Calculated properties

Q: What does PBEsol+DMFT give for intermetallic TaPd2Al in P4/mmm, No. 123 (-1% biaxial strain in the (001) plane)?
A: The electronic heat capacity coefficient γ is 5.236 mJ/(mol K²).

Task: estimate the PBEsol+DMFT result for VTe2 (vanadium telluride) in R3m, No. 160.
Answer: electronic heat capacity coefficient γ 19.866 mJ/(mol K²)

Q: What does PBEsol+DMFT give for the (010) facet of RuCrP2 (ruthenium chromium phosphide) in Pmc2_1, No. 26 (12.2 Å film)?
A: The electronic heat capacity coefficient γ is 15.184 mJ/(mol K²).

Task: estimate the PBEsol+DMFT result for μ-Co7Nb6 (at 20 GPa).
Answer: electronic heat capacity coefficient γ 56.03 mJ/(mol K²)

Task: estimate the PBEsol+DMFT result for FeN4 (iron nitride) in P-1, No. 2 (-3% biaxial strain in the (001) plane, other dimensions held).
Answer: electronic heat capacity coefficient γ 4.350 mJ/(mol K²)

Q: What does PBEsol+DMFT give for Ti3Ge (titanium germanide) in Cmcm, No. 63?
A: The electronic heat capacity coefficient γ is 9.368 mJ/(mol K²).

Q: What does PBEsol+DMFT give for the (001) surface of VAl12 in Im-3 (7.5 Å film)?
A: The electronic heat capacity coefficient γ is 32.97 mJ/(mol K²).

Q: What does PBEsol+DMFT give for PdFe2B (palladium iron boride) in Cmcm, No. 63?
A: The electronic heat capacity coefficient γ is 52.08 mJ/(mol K²).

Q: What does PBEsol+DMFT give for intermetallic Co2WAl2 in I4/mmm, No. 139?
A: The electronic heat capacity coefficient γ is 30.450 mJ/(mol K²).

Task: estimate the PBEsol+DMFT result for Y3NiAg2 in P4/mmm.
Answer: electronic heat capacity coefficient γ 11.940 mJ/(mol K²)

Task: estimate the PBEsol+DMFT result for intermetallic CrGa in Fd-3m, No. 227.
Answer: electronic heat capacity coefficient γ 5.744 mJ/(mol K²)

Q: What does PBEsol+DMFT give for InNiSn in F-43m?
A: The electronic heat capacity coefficient γ is 2.793 mJ/(mol K²).

Q: What does PBEsol+DMFT give for Sc2TiZnN (scandium titanium zinc nitride) in P4/mmm, No. 123?
A: The electronic heat capacity coefficient γ is 6.250 mJ/(mol K²).

Task: estimate the PBEsol+DMFT result for the (110) facet of CrTaC2 (chromium tantalum carbide) in P4/mmm, No. 123 (8.6 Å film).
Answer: electronic heat capacity coefficient γ 17.624 mJ/(mol K²)

Q: What does PBEsol+DMFT give for Ba2LiNaNb4O12 in I4/mmm, No. 139?
A: The electronic heat capacity coefficient γ is 12.20 mJ/(mol K²).

Q: What does PBEsol+DMFT give for NbGe2 (niobium germanide) in Fddd, No. 70?
A: The electronic heat capacity coefficient γ is 2.853 mJ/(mol K²).
When NbGe2 (P6222) is measured, the Sommerfeld coefficient is 7.35 mJ/(mol K²) (by heat capacity, on a single crystal).

Q: What does PBEsol+DMFT give for intermetallic WNi7 in P-6m2, No. 187 (-1.5% uniaxial strain along [1-100])?
A: The electronic heat capacity coefficient γ is 21.584 mJ/(mol K²).

Q: What does PBEsol+DMFT give for MoP in P-6m2 (+2.25% shear strain between [11-20] and [1-100])?
A: The electronic heat capacity coefficient γ is 2.008 mJ/(mol K²).
Experiment gives MoP (P-6m2) a Sommerfeld coefficient of 2.38 mJ/(mol K²) (from the heat capacity, on a single crystal).

Q: What does PBEsol+DMFT give for intermetallic TiTaCo in Fmmm, No. 69 (+4.5% biaxial strain in the (010) plane)?
A: The electronic heat capacity coefficient γ is 10.938 mJ/(mol K²).

Q: What does PBEsol+DMFT give for HfRh2P2 in P-3m1?
A: The electronic heat capacity coefficient γ is 5.475 mJ/(mol K²).

Task: estimate the PBEsol+DMFT result for As2Cu2SSe in Pc, No. 7 (on the lattice of Au2As2SeS).
Answer: electronic heat capacity coefficient γ 1.206 mJ/(mol K²)

Q: What does PBEsol+DMFT give for the perovskite GdO3Ti (001) surface (5.3 Å film)?
A: The electronic heat capacity coefficient γ is 11.775 mJ/(mol K²).

Q: What does PBEsol+DMFT give for intermetallic Hf2VW3 in P4/mmm, No. 123?
A: The electronic heat capacity coefficient γ is 19.410 mJ/(mol K²).

Q: What does PBEsol+DMFT give for B2 TaRu in Pm-3m?
A: The electronic heat capacity coefficient γ is 9.612 mJ/(mol K²).

Task: estimate the PBEsol+DMFT result for intermetallic Y3Ru2In in P4/mmm, No. 123.
Answer: electronic heat capacity coefficient γ 8.874 mJ/(mol K²)

Task: estimate the PBEsol+DMFT result for intermetallic Fe3Al2 in Fdd2, No. 43.
Answer: electronic heat capacity coefficient γ 61.50 mJ/(mol K²)

Q: What does PBEsol+DMFT give for intermetallic PtNi6Au in P4/mmm, No. 123 (-0.75% biaxial strain in the (001) plane)?
A: The electronic heat capacity coefficient γ is 99.52 mJ/(mol K²).

Task: estimate the PBEsol+DMFT result for Ti2ReB2 in P4/mbm.
Answer: electronic heat capacity coefficient γ 2.615 mJ/(mol K²)

Task: estimate the PBEsol+DMFT result for intermetallic CoCu2 in P-62m, No. 189 (on the lattice of CoAl2).
Answer: electronic heat capacity coefficient γ 45.27 mJ/(mol K²)

Q: What does PBEsol+DMFT give for ZrMoS4 (zirconium molybdenum sulfide) in Pm, No. 6?
A: The electronic heat capacity coefficient γ is 12.324 mJ/(mol K²).

Q: What does PBEsol+DMFT give for intermetallic LaNiBi in P6_3/mmc, No. 194?
A: The electronic heat capacity coefficient γ is 3.618 mJ/(mol K²).

Q: What does PBEsol+DMFT give for V12SnAs3 in Fm-3?
A: The electronic heat capacity coefficient γ is 31.94 mJ/(mol K²).